{"compound": "yttrium silver antimonide (YAgSb₂)", "space_group": "P4/nmm", "method": "PBE+SOC", "density of states within about 0.2 eV of the Fermi energy [states/eV per atom]": 0.274}
{"compound": "silver manganese tungsten oxide (Ag₂MnWO₆)", "space_group": "Fm3̄m", "method": "r2SCAN", "average volume per atom [Å³/atom]": 11.0}
{"compound": "NaPF₆", "space_group": "P1", "method": "r²SCAN+rVV10", "average volume per atom [Å³/atom]": 14.8, "experimental value": "NaPF6 (Fm-3m): volume 13.79 Å³/atom (diffraction)"}
{"compound": "silver scandium selenide (AgScSe₂)", "space_group": "P6₃mc", "method": "HSE06", "theoretical energy gap [eV]": 1.81}
{"compound": "Ga3AlP4", "space_group": "P3m1", "method": "PBEsol", "stiffness matrix element C33 [GPa]": 185.0, "stiffness matrix element C44 [GPa]": 40.27, "ν_VRH": 0.255, "empirical Vickers hardness estimate [GPa]": 7.542, "speed of sound (longitudinal, polycrystalline) [km/s]": 6.401, "isotropic aggregate VS [km/s]": 3.673}
{"compound": "calcium carbide (CaC₆)", "space_group": "Pm3̄m", "system": "on the lattice of CaB6", "method": "LDA", "density of states within about 0.2 eV of the Fermi energy [states/eV per atom]": 0.355}
{"compound": "barium lutetium oxide (Ba₃Lu₄O₉)", "space_group": "R32", "method": "r2SCAN", "crystallographic density Dx [g/cm³]": 8.06, "formation energy with respect to competing phases [meV/atom]": 8, "cohesive energy per atom [eV atom⁻¹]": 6.54}
{"compound": "CaIn2Sn", "space_group": "P4/mmm", "method": "r2SCAN", "formation energy [eV atom⁻¹]": -0.41}